First-principles data

When AsB3N4 (No. 215) (same cell size and shape as InB3N4) is calculated with DFT-PBEsol, the density of states within about 0.2 eV of the Fermi energy is 0.299 states/eV per atom.
We ran r2SCAN+rVV10 on HfOS (P213) and found that its density is 8.29 g cm⁻³, its energy relative to competing phases is -19 meV per atom and its E_coh is 7.06 eV/atom.
When RbAu2TaTe4 (No. 3) is calculated with DFT-HSE06, the calculated VBM–CBM gap is 1.23 eV.
When the (11-20) CoNi surface (No. 166) (thickness t = 4.9 Å) is calculated with DFT (LDA), the work function is 4.54 eV.
When SrSiN2 (No. 14) is calculated with DFT-HSE06, the calculated direct band gap is 4.20 eV. Experiment gives it a band gap of 4.2 eV (powder, diffuse reflectance).
We ran DFT-PBEsol on CsBiSe2 (No. 166) and found that its compression modulus is 35 GPa.
When CaMg3Ge4P8 (P-4) is calculated with DFT-r2SCAN, the density is 2.96 g cm⁻³ and the E_coh is 3.53 eV/atom.
When B11 TiAg (No. 129) (under biaxial strain of +1.5% in the (001) plane) is calculated with DFT-PBEsol, the phonon contribution to the basal-plane electrical resistivity at 300 K is 8.259 micro-ohm cm, the phonon-limited resistivity along the c axis at 300 K is 14.68 micro-ohm cm, the total EPC strength λ is 0.135 and the mean free path of electrons at 300 K is 21.12 nm.
When Li2PtI6 (No. 162) is calculated with r2SCAN+rVV10, the cell volume per atom is 30.7 Å3/atom.
We ran r2SCAN+U on Rb3Cr4F12 (No. 1) and found that its density is 4.07 g cm⁻³.
When Hf2Ge (No. 140) (at 9 gigapascals) is calculated with PW91, the calculated VBM–CBM gap is 0.00 eV. As measured, Hf2Ge (I4/mcm) at ambient pressure has a band gap of 0 eV (metallic, no gap).
When Sc3PbS4 (No. 221) is calculated with DFT-PBEsol, the transverse elastic wave velocity in the polycrystal is 3.075 km/s and the θ_D from elastic constants is 379.6 K.
We ran r2SCAN+U+rVV10 on WCl3 (No. 193) and found that its largest atomic magnetic moment is 1.83 μ_B and its μ_0M_s is 0.00 T.
When a neutral P-site vacancy (site 6 of 6) in TaNbP2 (No. 8) (36-atom host supercell, chemical potentials taken from the elemental phases) is calculated with PET-OMAD-S (machine-learned potential), the formation energy is 4.29 eV.
We ran DFT-PBEsol on Sc3Ga2N5 (No. 139) (same cell size and shape as Sc3In2N5) and found that its calculated VBM–CBM gap is 0.39 eV.
When Hf2NbC2N (No. 156) is calculated with DFT (LDA), the density of states within about 0.2 eV of the Fermi energy is 0.271 states/eV per atom.
When GdLu3O6 (No. 146) is calculated with DFT-PBE, the total magnetic moment per atom is 0.70 μB/atom.
We ran a learned potential, on a structure that the potential relaxed and DFT didn't on CsLiO (No. 11) and found that its MLIP-relaxed volume (no DFT relaxation) is 19.11 Å3/atom, its MLFF formation energy E_form of the MLFF-optimised structure without DFT re-optimisation is -1.589 eV/atom and its ΔE_MLIP vs. competing phases (MLIP-relaxed, not DFT-relaxed) is 36 meV per atom.
When Mo2AsN (No. 187) is calculated with DFT-PBEsol, the lowest zone-center optical phonon frequency (negative if imaginary) is 178.8 cm^-1, the phonon contribution to the basal-plane electrical resistivity at 300 K is 36.21 micro-ohm cm, the phonon-limited resistivity along the c axis at 300 K is 19.41 micro-ohm cm, the total EPC strength λ is 0.677 and the mean free path of electrons at 300 K is 3.704 nm.
When Ba3SrAs2 (No. 164) is calculated with DFT-r2SCAN, the E_f is -1.08 eV/atom.
When CaAl2C2 (No. 164) is calculated with TPSS, the harmonic mean of the directional hole effective masses is 0.479 m_0.
We ran DFT-PBE on FeSi-type RhSi and found that its cell volume per atom is 13.1 Å3/atom. Experiment gives RhSi (P21/c) a volume of 13.04 Å³/atom (diffraction).
When CaCrP (P4/nmm) is calculated with r2SCAN+rVV10, the largest atomic magnetic moment is 3.37 μ_B, the μ_0M_s is 0.00 T, the magnitude of the spin polarisation P at the Fermi energy is 0.0 % and the energy change from FM to the most stable non-FM ordering is -552 meV per magnetic atom.
We ran DFT-r2SCAN on NaMgAsO4 (No. 62) and found that its density is 3.80 g cm⁻³, its energy relative to competing phases is 12 meV per atom and its E_coh is 4.54 eV/atom.